## BaAg2SiTe2Se2 (C2, monoclinic)
r2SCAN and r2SCAN+rVV10 results
highest polar LO phonon frequency: 426 1/cm

## Na2PtSe3 (C2/m, monoclinic)
DFT-r2SCAN results
E_f: -0.8 eV per atom

## Sr2Ca2Be3(SO4)F12 (P-4, tetragonal)
r2SCAN+U, scaled to measurement results
r²SCAN+U emission energy Eem of Mn²⁺: 2.57 eV

## C32H36Al2Cl2CrN2S2 (P-1, triclinic)
r2SCAN+rVV10 results
E_hull: 220 meV/atom
cohesive energy (E_coh): 4.79 eV per atom
crystal density: 1.45 g/cm3

## Y2RhAu (Amm2)
DFT-r2SCAN results
reflectivity at 450 nm: 53 %
reflectivity at 550 nm: 50 %
reflectivity at 633 nm: 54 %
reflectivity at 650 nm: 54 %

## La2Ni12Cu5 (R-3m, rhombohedral)
DFT-r2SCAN results
atomic volume: 13 A^3/atom

## ZnMoF5 (P2_1/c, monoclinic)
r2SCAN+U results
⟨V_Bader⟩(Zn): 9.5 Å³
⟨V_Bader⟩(Mo): 13.0 Å³
⟨V_Bader⟩(F): 14.6 Å³

## FrLa2CuS4 (Cmcm)
r2SCAN+rVV10 results
average Bader charge of Fr: 0.80 e
average Bader charge of La: 1.90 e
average Bader charge of Cu: 0.46 e
average Bader charge of S: -1.26 e

## Y3IrGa3Si2 (P-62m, hexagonal)
DFT-r2SCAN results
Y 4d electron count per atom (filled states): 2.2
EF-referenced center of mass of the occupied Y 4d partial DOS: -2.97 eV
Ir 5d electron count per atom (filled states): 8.0
EF-referenced center of mass of the occupied Ir 5d partial DOS: -3.10 eV
Ga 4s electron count per atom (filled states): 1.1
EF-referenced center of mass of the occupied Ga 4s partial DOS: -7.33 eV

## C10H21ClCuN3Si (P-1, triclinic)
r2SCAN+rVV10 results
mh* (5° from b): 9.0 m₀
hole eff. mass (24° from a): 33 m₀

## MgCo2Sn2 (Pmmn)
DFT-r2SCAN results
zz component of the Mg electric-field-gradient tensor in its principal axis system: 1.31 ×10²¹ V/m²
ηQ(Mg): 0.46
unsigned quadrupole coupling constant (QCC) of Mg: 6.31 MHz
highest zero-field quadrupole resonance frequency of the Mg nuclei: 1.82 MHz

## Nb6AlGa (Pm-3)
DFT-PBEsol results
E_f: -0.2 eV per atom

## LiBrO4·H2O (C2/c, monoclinic)
DFT-r2SCAN results
centre of the most intense infrared absorption band: 3654 1/cm
infrared intensity IIR of the strongest IR-active phonon: 534 km/mol
sum of IR intensities: 4301 km/mol
highest polar LO phonon frequency: 3679 1/cm

## monolayer WS2 on Sb(0001)
r2SCAN+rVV10 with HSE06 band edges results
remark: this method failed a lab check: a barrier's change between two contacts, against spectra
Ec − EF at the interface: 0.371 eV
EF − Ev at the interface: 1.696 eV

## B8 aluminum phosphide, at p = 8 GPa
OFR2 results
calculated Eg: 0.0 eV
lab value: AlP (F-43m) at ambient pressure: band gap 2.5 eV

## TiFe4Ga (F-43m, cubic)
DFT-r2SCAN results
shear elastic modulus: 84.4 GPa
E-modulus: 213 GPa
Poisson's ratio ν: 0.26
crystal density: 7.39 g/cm3
bulk modulus of elasticity: 149 GPa
universal anisotropy index A^U: 0.18

## Ce2IrPdGe4 (Amm2, orthorhombic)
DFT-r2SCAN results
N(EF) including spin-orbit coupling: 0.64 per eV per atom

## SrCa2F6 (P-3m1), ion: Mn2+
a hybrid's calculation of manganese's light (HSE06 ΔSCF on r2SCAN+U's structure, scaled to measurement) results
emission energy Eem of Mn²⁺: 2.49 eV

## AgCu2O2(SO4)2 (C2/m, monoclinic)
DFT-r2SCAN results
transport spin polarization: -100 %

## HfZr2C3 (C2/m, monoclinic)
DFT-r2SCAN results
volume-normalized absorption cross section of a small nanosphere in water (400–700 nm): 16 μm²/μm³
volume-normalized absorption cross section of a small nanosphere in water (700–1350 nm): 6.6 μm²/μm³

## Y2Pd3AgGe4 (P-4m2, tetragonal)
DFT-r2SCAN results
zz component of the Y electric-field-gradient tensor in its principal axis system: 3.38 ×10²¹ V/m²
ηQ(Y): 0.14
zz component of the Ag electric-field-gradient tensor in its principal axis system: -0.28 ×10²¹ V/m²
ηQ(Ag): 0.00

## Ti4Mn (I4/m, tetragonal)
DFT-r2SCAN results
unsigned quadrupole coupling constant (QCC) of Mn: 7.23 MHz
highest zero-field quadrupole resonance frequency of the Mn nuclei: 2.17 MHz

## KPbAsCl6 (P312)
r2SCAN+rVV10 results
⟨V_Bader⟩(K): 21.8 Å³
⟨V_Bader⟩(Pb): 24.6 Å³
⟨V_Bader⟩(As): 14.0 Å³
⟨V_Bader⟩(Cl): 34.2 Å³

## CrTiN2 (R-3m, rhombohedral), double counting: following, bands: r2scan, kelvin: 600, wavelength: 5000
r2SCAN+DMFT at 600 K with no U on the anions results
PM-phase bandgap Eg in the DMFT calculation of optical spectra: 0.0 eV
DMFT reflectance at 5000 nm: 79 %
DMFT absorption coefficient at 5000 nm: 21.3 per μm
DMFT optical spectral weight below 0.5 eV relative to band theory: 46 %
α_sol (flat surface, DMFT): 49 %
DMFT-calculated visible light transmission (VLT) through a 10 nm metal layer: 36 %

## TiAgF6 (P-1)
DFT-r2SCAN results
lowest zone-centre optic mode frequency (negative when imaginary): 90.99 1/cm

## AgAlTeSe(110) surface (I2_12_12_1, orthorhombic), terminated by Se over AgAl, from the bulk band edges
DFT-HSE06 results
surface ionization potential: 6.1 eV

## Zr6P2S (C2/m, monoclinic)
DFT-r2SCAN results
volume-normalized absorption cross section of a small nanosphere in water (400–700 nm): 15 μm²/μm³
volume-normalized absorption cross section of a small nanosphere in water (700–1350 nm): 4.8 μm²/μm³

## RuSbTe (Pmn2_1, orthorhombic)
DFT-HSE06 results
calculated Eg: 0.0 eV
lab value: RuSbTe (P21/c): band gap 0.5 eV (thermal gap, from data above 500 K, resistivity vs temperature)

## K2Zn2MnS4 (C2/m)
DFT-HSE06 results
calculated minimum vertical gap between the valence and conduction bands: 2.67 eV

## Ti4GaC2 (Cmcm, orthorhombic)
DFT-r2SCAN results
C 2p electron count per atom (filled states): 3.4
EF-referenced center of mass of the occupied C 2p partial DOS: -3.23 eV

## Ge2Sb2Te5(0001) (P-3m1) on top of Ba4Sb2O(001) (I4/mmm)
r2SCAN+rVV10 with HSE06 band edges results
valence band offset Ev(Ge2Sb2Te5) − Ev(Ba4Sb2O): -0.59 eV
conduction band offset Ec(Ge2Sb2Te5) − Ec(Ba4Sb2O): -1.22 eV

## Cs4RuO4 (C2/m, monoclinic)
r2SCAN+rVV10 results
phonon cutoff frequency: 688 1/cm
phonon band centre: 203 1/cm
ΘD from the first moment of the phonon DOS: 390 K
largest gap in the phonon spectrum: 69 1/cm
zero-point energy: 37.8 meV/atom
isochoric specific heat capacity (298 K): 0.286 J g⁻¹ K⁻¹